DFT results

CsPbSb (Imm2) (temperature: 600) was studied in scattering in proportion to the density of states in r2SCAN with spin-orbit coupling, where its thermopower of the undoped material at 600 K with DOS-proportional scattering equals 360 μV/K. Within PET-OMAD-S (machine-learned potential), Na2PtH4 (I4/mmm) is found to have an average volume per atom of 12.8 Å^3/atom. As measured, it has a volume of 13.49 Å³/atom (diffraction). Within PBE+rVV10L, InBPSb (R3m) is found to have a formation energy from the elements of 0.13 eV/atom. Within r2SCAN+D4, AlO(OH) (Pmn21) is found to have an average volume per atom of 7.0 Å^3/atom. Experiment gives it a volume of 7.05 Å³/atom (diffraction).